Within GW (G0W0@PBEsol), cubic cadmium(II) telluride (+2% biaxial strain in the (001) plane) is found to have a computed bandgap of 1.2 eV. When unstrained CdTe (cubic, F-43m) is measured, the band gap is 1.44 eV (direct).

Within HSE06, InAlSb2 (P-4m2) is found to have a computed bandgap of 1.3 eV.

In4YSc3N8 (P3m1) was studied in HSE06, where its computed bandgap equals 1.9 eV.

Within GW (G0W0@r2SCAN), BPS4 (I-4) (start: r²SCAN) is found to have a computed bandgap of 3.8 eV. As measured, BPS4 (alloy, Ibam) has a band gap of 3.3 eV (UV-vis-NIR spectroscopy).

rhombohedral Au3TlS2 (R-3m) was studied in HSE06, where its computed bandgap equals 1.1 eV.

Within r2SCAN, orthorhombic NiSiSe (Pca21) is found to have a computed bandgap of 0.2 eV.

orthorhombic BiCd2Cs2Sb (Pmm2) was studied in HSE06, where its computed bandgap equals 0.1 eV.

hexagonal LiF (lithium fluoride) (P63/mmc) was studied in HSE06, where its computed bandgap equals 10.1 eV. In the lab, LiF (Fm-3m) shows a band gap of 13.6 eV (direct).

rock-salt strontium monotelluride was studied in GW (G0W0@PBE), where its computed bandgap equals 2.8 eV. In experiments on SrTe (Fm-3m), the smallest direct gap is 3.6 eV (optical spectroscopy).

Within HSE06, rhombohedral Sb2Te2Se (R-3m) is found to have a computed bandgap of 0.1 eV. When Sb2Te2Se (alloy, R-3m) is measured, the band gap is 0.38 eV (4.2 K, infrared transmission).

beta-Cu2BaS2 was studied in WC, where its computed bandgap equals 0.4 eV. Experiment gives Cu2BaS2 (α, Pnma) a band gap of 2.3 eV.

Li2O (Fm-3m) (+0.75% shear strain between [001] and [110]) was studied in HSE06, where its computed bandgap equals 6.6 eV. Experimentally, unstrained Li2O (Fm-3m) has a band gap of 8.0 eV.